Formula & Space group & Case & Method & Remark & Result & experiment \\
\hline
zincblende aluminum phosphide & F-43m, no. 216 & - & r2SCANh & - & volume 20 Å³ per atom & - \\
cubic potassium cadmium plutonium oxide K4CdPu3O12 & Im-3m, no. 229 & - & r2SCAN & - & energy of formation -2.4 eV per atom & - \\
hexagonal LiHfNO & P-6m2, no. 187 & - & PBEsol & - & lowest optical phonon at the zone centre (negative if imaginary) 251.9 cm⁻¹; mean electronic relative permittivity 5.223; long-wavelength refractive index (mean over directions) 2.285 & - \\
orthorhombic niobium nickel platinum germanide Nb2NiPtGe2 & Pmc21, no. 26 & superlattice with a 1 + 1 repeat & optB88-vdW & - & density of states within about 0.4 eV of the Fermi level 0.622 states/eV per atom & - \\
monoclinic ordered TaAs0.5P0.5 & Cm, no. 8 & - & PBEsol & - & energy of formation -0.8 eV per atom & - \\
monoclinic LuCrO4Cl & C2/m, no. 12 & - & r2SCAN & - & energy of formation -2.5 eV per atom & - \\
rhombohedral Bi2Sb2S3 & R-3m, no. 166 & - & HSE06+SOC & - & undoped Seebeck coefficient (300 K) -19 μV/K; undoped Seebeck coefficient (600 K) -21 μV/K; undoped Seebeck coefficient (900 K) -36 μV/K & - \\
monoclinic manganese hafnium selenide MnHfSe4 & P2/m, no. 10 & absolute temperature 600 K & r2SCAN+rVV10 & - & frequency below which heat is carried (50%) 39 cm-1; frequency below which heat is carried (90%) 95 cm-1 & - \\
CuAgHgSiSeTe3 & P1 & on the lattice of NaAgHgSiSeTe3 & PBEsol & without LO-TO splitting & top optical phonon 379 cm⁻¹ & - \\
tetragonal TiAlN2(001) [rock salt (100)]/cubic KMgF3(100) & - & - & r2SCAN+rVV10 & - & shortest distance across 1.87 Å; interface dipole 1.53 eV & - \\
monoclinic barium chromium tantalum selenide Ba2CrTaSe6 & C2/m, no. 12 & - & r2SCAN+rVV10 & - & net moment 0.0 μB per atom & - \\
monoclinic zinc vanadium oxide Zn2VO4 & C2/m, no. 12 & - & r2SCAN+U & - & Curie temperature 13 K; mean field temperature 41 K; Curie Weiss temperature 41 K; magnon bandwidth 47 meV; spin wave stiffness 19 meV Å²; exchange stiffness 0.11 pJ/m & - \\
(110) monoclinic scandium metaphosphate surface & Cc, no. 9 & - & r2SCAN & - & surface energy 1.0 J/m² & - \\
AlB2-type yttrium diboride & - & selenium at the boron position, 1-in-36 replacement & MS1 & doubtful: it includes the strain energy of another functional's geometry & substitution energy 0.0 eV & - \\
tetragonal VMnPt4Al2 intermetallic & P4mm, no. 99 & - & PBEsol & - & volume 14 Å³ per atom & - \\
trigonal ordered Ga0.75Al0.25P0.25As0.75 & P3m1, no. 156 & biaxially strained by +2% in the (0001) plane & HSE06 & - & calculated smallest direct gap 1.320 eV; energy relative to the unstrained cell 9.685 meV/atom; mean in-plane stress, positive in tension 3.362 GPa & - \\
tetragonal barium cobalt niobium oxide Ba2CoNbO6 & I4/mmm, no. 139 & - & r2SCAN+U & - & electron mass (in the ab plane) 4.8 m_e; electron mass (along c) 2.4 m_e & - \\
tetragonal Sc3HfNi4 intermetallic & I4/mmm, no. 139 & - & r2SCAN & - & elastic constant (C11) 196 GPa; elastic constant (C12) 92.0 GPa; elastic constant (C13) 90.9 GPa; elastic constant (C33) 195 GPa; elastic constant (C44) 51.2 GPa; elastic constant (C66) 50.2 GPa & - \\
orthorhombic scandium silver nitride Sc3AgN & Imma, no. 74 & - & r2SCAN & - & interband ε2 (3 eV) 9.9; interband ε2 (5 eV) 6.8 & - \\
triclinic Nb2Te4O13 & P-1, no. 2 & - & r2SCAN & - & bulk modulus 44 GPa & - \\
Sr(SeH)Br & C2/m & - & r2SCAN+rVV10 & - & energy above hull 67 meV/atom; cohesive energy 3.56 eV/atom; density 3.52 g/cm³ & - \\
WSi2 on Si(110), with segregated Cl & - & - & r2SCAN with HSE06 band edges & this method failed its lab check & electron barrier 0.35 eV; hole barrier 0.77 eV & - \\
Mg2AuInS4 & I-42m & - & r2SCAN & has imaginary modes & electronic permittivity 5.57; refractive index 2.36; birefringence 0.106; reflectance below the gap 0.164; electronic polarisability 26.9 Å³ per formula unit; highest polar longitudinal frequency 389 cm-1 & - \\
Heusler Mn2VAl & Fm-3m, no. 225 & - & r2SCANh & - & spin moment of Mn 3.65 μB; spin moment of V 2.39 μB & ordered moment = 1.5 μB (L21, for Mn, 298 K, neutron powder diffraction), ordered moment = 0.9 μB (for V, by neutron diffraction) \\